Calculated properties

| crystal | symmetry | case | functional | remark | result | expt. |
|---|---|---|---|---|---|---|
| TiSOCl6 | P-1 | -3% biaxial strain in the (001) plane, other dimensions held | SOGGA11 | - | calculated band gap 2.49 eV | - |
| amorphous Hf34.8La2.6O40.7N21.9 | - | - | r²SCAN+rVV10 | a learned potential made the glass | harmonic heat capacity (100 K) 0.112 J/(g K); harmonic heat capacity (150 K) 0.162 J/(g K); harmonic heat capacity (200 K) 0.201 J/(g K); harmonic heat capacity (250 K) 0.231 J/(g K); harmonic heat capacity (300 K) 0.253 J/(g K); harmonic heat capacity (400 K) 0.281 J/(g K) | - |
| iridium(III) fluoride | #167 | H interstitial (H_i) | HSE06 hybrid DFT | - | transition level above valence band (+1/-1) 1.63 eV; transition level below conduction band (+1/-1) 1.59 eV | - |
| Li2GeO3 | Cmc21 | - | HSE06+D3 | - | calculated least direct gap 5.87 eV; calculated band gap with spin-orbit coupling 5.84 eV; density 3.66 g/cm³; energy above competing phases 44 meV/atom | optical gap 6.0 eV, density 3.53 g/cm³ (orthorhombic) |
| PbGe(PO4)2 | C2/m | - | HSE06 hybrid DFT | - | calculated least direct gap 6.21 eV; calculated band gap with spin-orbit coupling 5.50 eV; calculated least direct gap with spin-orbit coupling 5.59 eV | - |
| InZn4 | #63 | - | r2SCAN meta-GGA | - | states at the Fermi level per eV per atom of its element (Zn 3d) 0.008; states at the Fermi level per eV per atom of its element (In 5s) 0.11; states at the Fermi level per eV per atom of its element (In 5p) 0.36 | - |
| PbZnCa | #194 | - | r2SCAN meta-GGA | - | states at Fermi level with spin-orbit coupling 0.11 per eV per atom | - |
| C10H12N2O2 | P-1 | - | HSE06 hybrid DFT | - | calculated band gap 3.56 eV | - |
| bavsiite (VBaSi2O7) | - | - | r²SCAN+U | - | volume 13.0 Å³/atom | - |
| antiperovskite Sr3SbN | #221 | - | r²SCAN+rVV10 | - | mean on site force constant (Sr) 76 N/m; mean on site force constant (Sb) 55 N/m; mean on site force constant (N) 98 N/m | - |
| Sn4Ag2Pd | #12 | - | r2SCAN meta-GGA | - | states at Fermi level with spin-orbit coupling 0.36 per eV per atom | - |
| Sn2Pd3Sc | #65 | 119Sn Mössbauer spectrum | r2SCAN meta-GGA | - | mean isomer shift against CaSnO3 or SnO2 1.98 mm/s | - |
| NiMg6O8 | #225 | (100) facet, O termination above Mg4O2, from the bulk band edges | r²SCAN+U | - | surface ionization energy 5.90 eV | - |
| Sc2Se3 | Fddd | electrons | r²SCAN with spin–orbit coupling | The undoped crystal's own electrons and holes change the coefficient by 10 μV/K or more up to 10¹⁸ per cm³ at 900 K, and the second set's often at heavier doping and lower temperature too. Those values hang on the gap, and on giving electrons and holes the same relaxation time. r2SCAN usually makes a gap too narrow. HSE06 gives these bands a gap of 1.30 eV | Seebeck coefficient at 300 K (doping 1e+18 per cm³) -522 μV/K; Seebeck coefficient at 300 K (doping 1e+19 per cm³) -326 μV/K; Seebeck coefficient at 300 K (doping 1e+20 per cm³) -147 μV/K; Seebeck coefficient at 300 K (doping 1e+21 per cm³) -33 μV/K | - |
| CsRbZnF5 | Pmmm | - | r2SCAN meta-GGA | - | largest spin moment within a sphere 0.30 μB | - |
| Ag2CaSr | #123 | (110) facet, t_film = 5.3 Å | PET-MAD-S 1.6 (machine-learned potential) | - | surface energy 0.57 J/m2 | - |
| Co2MoGa | P4/mmm | - | r2SCAN meta-GGA | metallic, and in good metals electrons carry most of the heat | bulk over shear modulus 1.66; longitudinal sound speed 5.75 km/s; transverse sound speed 3.33 km/s; mean sound speed 3.69 km/s; Debye temperature 474 K; minimum lattice thermal conductivity 1.3 W/(m K) | - |
| Rh2YSb | #11 | - | r2SCAN meta-GGA | - | absorption of a small sphere in water (400 to 700 nm) 15 μm²/μm³; absorption of a small sphere in water (700 to 1350 nm) 6.5 μm²/μm³ | - |
| Sr2IrZn | R3m | (11-20) surface, 10.8 Å film | r²SCAN+SOC | - | density of states within about 0.2 eV of the Fermi level 0.631 states/eV per atom | - |
| C18H12Lu2O14 | P-1 | N on O's site, site 2i at 0.03 0.54 0.62 | HSE06 hybrid DFT | - | transition level above valence band (0/-1) 2.74 eV; transition level below conduction band (0/-1) 1.59 eV | - |
| rutile lead(IV) oxide | - | - | r2SCAN meta-GGA | - | nearest neighbours (Pb–O) 2.17 Å | - |
| AgCuMn2O4 | P-6m2 | - | DFT (PBEsol) | not the ground state | lowest optical phonon at the zone centre (negative if imaginary) 45.86 cm⁻¹ | - |
| AlNS2Cl4 | #62 | - | r²SCAN+rVV10 | - | field gradient Vzz (Al) 0.44 ×10²¹ V/m²; field gradient's asymmetry (Al) 0.40; quadrupole coupling size (Al) 1.55 MHz; highest NQR line (Al) 0.451 MHz; field gradient Vzz (N) -0.32 ×10²¹ V/m²; field gradient's asymmetry (N) 0.58 | - |
| AgCuZnAlSe4 | I-4 | - | r²SCAN+rVV10 | - | bulk modulus 67 GPa | - |
| Ag5Au2Te4 | C2/m | - | r²SCAN+rVV10 | - | states at Fermi level with spin-orbit coupling 0.26 per eV per atom | - |
| Co2GeS4 | #227 | temperature: 300 K | r2SCAN meta-GGA | - | frequency below which heat is carried (50%) 71 cm-1; frequency below which heat is carried (90%) 188 cm-1 | - |
| Er3NdS6 | #11 | Nd-site Mg (MgNd) | HSE06 hybrid DFT | 4f levels left out | transition level above valence band (+1/-1) 0.54 eV; transition level below conduction band (+1/-1) 1.26 eV | - |
| hafnium disulphide | #166 | pressure: 1 GPa | rev-vdW-DF2 | without LO-TO splitting | highest zone-center phonon frequency 331 cm-1 | HfS2 (P-3m1) at ambient pressure: highest zone-centre phonon 338 cm⁻¹ (Raman at room temperature) |
| MoCrNi2 | P4/mmm | - | r2SCAN meta-GGA | - | volume 12.2 Å³/atom | - |
| In3PtNi2Y3 | #189 | - | r2SCAN meta-GGA | - | permittivity at 633 nm (ε1) 3.9; permittivity at 633 nm (ε2) 17 | - |
| germanium(II) sulfide | #11 | Ge-site As (AsGe), growth conditions giving the lowest defect formation energy | r²SCAN+rVV10 with HSE06 band edges | The perfect crystal gains by a distortion that a defect or a carrier set off in another calculation, so it is probably unstable at 0 K, and these numbers are for the undistorted form | formation energy with Fermi level in mid gap 1.10 eV | - |
| CrGeWO6 | #102 | temperature: 300 K | r²SCAN+U | - | lattice thermal conductivity (a) 25 W/(m K); lattice thermal conductivity (b) 25 W/(m K); lattice thermal conductivity (c) 26 W/(m K) | - |